{"formula": "CoIrPt4", "sg": "No. 12", "xc": "HISS", "magnetic moment per atom [μ_B/atom]": 0.86}
{"formula": "NaV2Br8", "sg": "C2/m", "xc": "r2SCAN+U+rVV10", "magnetic moment per atom [μ_B/atom]": 0.27}
{"formula": "CSc2Tl", "sg": "No. 194", "xc": "GGA-PBEsol", "magnetic moment per atom [μ_B/atom]": 0.00}
{"formula": "Ba2YCu3O7", "sg": "Pmmm", "xc": "MS2", "remark": "in its own antiferromagnetic order", "magnetic moment per atom [μ_B/atom]": 0.00}
{"formula": "O12Sr3Ti5", "sg": "No. 15", "xc": "r2SCAN+U", "magnetic moment per atom [μ_B/atom]": 0.00}
{"formula": "ScAlO3", "sg": "R-3", "xc": "HSE", "magnetic moment per atom [μ_B/atom]": 0.00}
{"formula": "Co5P3Sr", "sg": "No. 63", "xc": "r²SCAN", "remark": "the magnetic order is undecided", "magnetic moment per atom [μ_B/atom]": 0.00}
{"formula": "Mn2O6Si", "sg": "No. 58", "xc": "r2SCAN+U", "magnetic moment per atom [μ_B/atom]": 0.00}
{"formula": "Rb2MnIr3O12", "sg": "R-3m", "xc": "r²SCAN", "magnetic moment per atom [μ_B/atom]": 0.14}
{"formula": "CrGe3Y", "sg": "No. 194", "xc": "r²SCAN", "magnetic moment per atom [μ_B/atom]": 0.00}
{"formula": "Br6CaCsTi", "sg": "No. 5", "xc": "r2SCAN+U+rVV10", "magnetic moment per atom [μ_B/atom]": 0.11}
{"formula": "L21 MnPd2Sn", "xc": "revPBE", "magnetic moment per atom [μ_B/atom]": 1.06, "observed": "saturation moment per atom = 1.058 μB (saturation magnetisation)"}